Compound & Space group & System & lab value & Theory & Remark & Volume [Å^3/atom] \\
\hline
AgLi2PSe3S & #8 & - & - & SevenNet-0 (machine-learned potential) & doubtful: it relaxed to a cell whose proportions differ from the given one's by over 8% & 23.5 \\
ReTl2Cl4F2 & #12 & - & - & r2SCAN+rVV10 & - & 22.7 \\
WMoRh2 & Pmm2 & - & - & MACE-MPA-0 (machine-learned potential) & - & 14.8 \\
KYIn2Cl6 & R3 & - & - & r2SCAN+rVV10 & doubtful: it relaxed to a cell whose proportions differ from the given one's by over 8% & 30.6 \\
SnIn4 & #12 & -0.75% biaxial strain in the (001) plane & - & DFT-r2SCAN & - & 26.2 \\
CHN5O3 & #9 & -1.6% uniaxial strain along [001] & unstrained CHN5O3 (Cc): volume 11.22 Å³/atom (173 K, diffraction) & r2SCAN+rVV10 & - & 10.5 \\
HgCaF4 & #123 & - & - & SevenNet-0 (machine-learned potential) & - & 14.6 \\
sodium iron arsenide (NaFeAs) & #129 & - & - & DFT-r2SCAN & - & 18.9 \\
YMgZn0.238Al0.762 & #189 & random mixed crystal & - & DFT-r2SCAN & - & 23.4 \\
NiCo4B & #63 & - & - & DFT-r2SCAN & - & 10.0 \\
Ti3Zn2Ge & P4/mmm & - & - & DFT-PBEsol & - & 14.9 \\
SiGe5 & #11 & - & - & DFT-r2SCAN & - & 22.3 \\
tungsten(IV) oxide (WO2) & #194 & - & WO2 (P21/c): volume 11.09 Å³/atom (diffraction) & r2SCAN+D4 & - & 11.5 \\
CoLa2Si3 & #191 & - & - & DFT-r2SCAN & - & 21.1 \\
Fe2LuO4 & #12 & - & Fe2LuO4 (R-3m): volume 12.34 Å³/atom (diffraction) & r2SCAN+U & - & 12.3 \\
rhombohedral CsGeBr3 & R3m & - & - & DFT-r2SCAN & - & 36.7 \\
In2CdGeN4 & #121 & - & - & DFT-r2SCAN & - & 14.3 \\
HfPtIn5 & P4/mmm & - & - & HISS & - & 21.9 \\
Mo4MnCoNiB7N7SeS7Cl6 & #147 & - & - & r2SCAN+rVV10 & - & 16.1 \\
ordered Al0.5Ga0.5N & #156 & 1 + 1 superlattice & - & DFT-HSE06 & - & 10.8 \\
SrBa2B2S6 & #12 & - & - & r2SCAN+rVV10 & - & 24.8 \\
SbB3O6 & #36 & - & - & DFT-r2SCAN & - & 13.0 \\
RbTcF6 & Fm-3m & +2% biaxial strain in the (110) plane & - & DFT-PBEsol & - & 25.8 \\
nickel ditelluride (NiTe2) & #205 & - & NiTe2 (P-3m1): volume 22.94 Å³/atom (diffraction) & SOGGA & - & 20.6 \\
PdMgNa2H6 & #123 & - & - & DFT-r2SCAN & - & 10.2 \\
GaNiMgO4 & #74 & - & - & DFT-PBEsol & - & 9.8 \\
IrK4O5 & #5 & - & - & DFT-r2SCAN & - & 18.1 \\
AlGaIn4N6 & #143 & - & - & CHGNet 0.3.0 (machine-learned potential) & - & 14.3 \\
RbCrF6 & R-3 & - & - & r2SCAN+U & - & 14.9 \\
Mo5FeGe2 & #115 & - & - & PET-OMat-S (machine-learned potential) & - & 14.6 \\
YHfNi10 & Pmmm & - & - & DFT-r2SCAN & - & 12.8 \\
Eu2Br5 & #11 & - & - & r2SCAN+rVV10 & - & 31.4 \\